DFT results

Calculations on orthorhombic ordered GaTe0.5Se0.5 (Ima2) ((001)-plane biaxial strain: +3%) with r2SCAN yield a theoretical energy band gap of 0.47 eV. In experiments on GaTe0.5Se0.5 (alloy, monoclinic, C2/m), the band gap is 1.8 eV (nanostructure, photoluminescence).